Calculated properties

| crystal | space group | case | method | remark | calculated smallest valence-to-conduction band gap at the same k-point [eV] | observed |
|---|---|---|---|---|---|---|
| β-strontium carbodiimide | - | -1.6% equibiaxial strain in (0001) | DFT (PBEsol) | - | 4.125 | - |
| PbF2 | Fm-3m | at 10 GPa | DFT (PBE) | - | 4.407 | PbF2 (CaF2 type, Fm-3m) at ambient pressure: band gap 5.0 eV (approximate) |
| Sb2SeTe2 | - | two-dimensional (2D) nanosheet, bilayer, 180° twist, Se on top of Te | HSE06@PBE | - | 0.738 | - |
| rock-salt calcium sulphide | - | pressure: 2 GPa | DFT-LDA | - | 2.780 | CaS (NaCl structure, Fm-3m) at ambient pressure: smallest direct gap 5.34 eV (2 K, at X) |
| zinc-blende aluminium arsenide | F-43m | under uniaxial strain of +0.75% in the [111] direction | GW (G0W0@PBE) | - | 2.647 | unstrained AlAs (zincblende, F-43m): smallest direct gap 3.03 eV (300 K, excitonic gap, photoluminescence) |
| AlBN2 | P-4m2 | +1% biaxial strain in the (110) plane | r2SCAN meta-GGA | - | 3.624 | - |
| molybdenum(IV) telluride (MoTe2) | - | two-dimensional (2D) nanosheet | HSE06@PBE | - | 1.671 | - |
| SbAsI6 | R3 | - | PBE0@PBE | - | 3.315 | - |
| BiSbSeTe2 | R3m | two-dimensional (2D) nanosheet, 3-layer | HSEsol | - | 0.515 | - |
| Al3P2As | P3m1 | - | PBE0 | - | 3.973 | - |
| antiperovskite Sr3NSb | - | using the Sr3NBi cell parameters | LDA+SOC | - | 0.167 | unstrained Sr3NSb (Pm-3m): band gap 1.15 eV (powder, diffuse reflectance) |
| palladinite (palladium monoxide) | - | - | HSE06 hybrid DFT | - | 0.898 | band gap 0.8 eV |
| boron nitride (BN) | P-6m2 | - | GW (G0W0@PBE) | - | 6.121 | BN (hexagonal (layered), P63/mmc): smallest direct gap 6.42 eV (film, 300 K, photocurrent excitation spectroscopy) |
| (0001)-oriented 4H-germanium surface | - | 13.3 Å layer with hydrogen surface passivation | RPBE | doubtful: the gap is so narrow that the bands may be crossed or inverted | 0.129 | - |
| cristobalite-type boron arsenate | I-4 | pressure: 6 GPa | MS2 | - | 5.385 | - |
| tetragonal lead titanium oxide | - | - | DFT (PBE) | doubtful: it relaxed to a cell whose proportions differ from the given one's by over 8% | 2.872 | - |
| InB3N4 | Imm2 | - | DFT-LDA | doubtful: the gap is so narrow that the bands may be crossed or inverted | 0.484 | - |
| ordered In0.5Al0.5N | R3m | pressure: 8 GPa | DFT (PBEsol) | - | 0.927 | In0.5Al0.5N (alloy, wurtzite, P63mc): optical gap 2.56 eV (film, sputtered on sapphire, degenerate n-type 10^20-10^21 cm-3, Burstein-Moss shifted) |
| cuprous bromide (CuBr) | P63mc | using the CuCl cell parameters | r2SCAN0 | - | 3.523 | unstrained CuBr (F-43m): band gap 3.07 eV (1.6 K) |
| GaBP2 | P-4m2 | (001) plane strained biaxially by +3%, remaining dimensions unchanged | DFT-LDA | - | 0.713 | - |
| ordered GaSe0.5S0.5 | - | two-dimensional (2D) nanosheet, bilayer, 180° twist, Se on top of S | PBE+D3(BJ) | - | 1.872 | - |
| zinc-blende gallium(III) arsenide | - | +1.5% equibiaxial strain in (001) | PBE0 | - | 1.804 | unstrained GaAs (sphalerite, F-43m): band gap 1.42 eV (298 K) |
| manganese thiophosphate (MnPS3) | C2/m | +1% equibiaxial strain in (001) | r2SCAN meta-GGA | - | 1.851 | unstrained MnPS3 (monoclinic, C2/m): band gap 3.0 eV |
| SnGe3O8 | C2/m | +0.5% uniaxial strain along [001] | DFT-LDA | doubtful: the cell may not be fully relaxed | 1.464 | - |
| CdZn2Se2Te | P3m1 | - | LDA (VWN) | - | 0.368 | - |
| zinc-blende ZnTe | - | under uniaxial strain of +2% in the [111] direction | DFT (PBE) | - | 1.018 | unstrained ZnTe (F-43m): band gap 2.39 eV (2 K) |
| CaCN2 | R-3m | - | r2SCAN meta-GGA | - | 4.844 | - |
| KLiTe | P4/nmm | +2% [001] uniaxial strain, lateral dimensions fixed | vdW-DF-cx | - | 2.475 | - |
| stishovite (silicon dioxide) | P42/mnm | - | GW (G0W0@PBEsol) | - | 8.254 | optical gap 8.75 eV (single crystal, 290 K, optical absorption threshold) |
| GaB5N4P2 | Amm2 | pressure: 1.5 GPa | PBE+D3(BJ) | doubtful: the gap is so narrow that the bands may be crossed or inverted | 0.507 | - |
| chalcopyrite AgGaSe2 | I-42d | - | HSE06@PBE | - | 1.273 | band gap 1.83 eV |
| ordered Ge0.5Si0.5O2 | P321 | -1.6% equibiaxial strain in (0001) | GLLB-SC | - | 7.125 | - |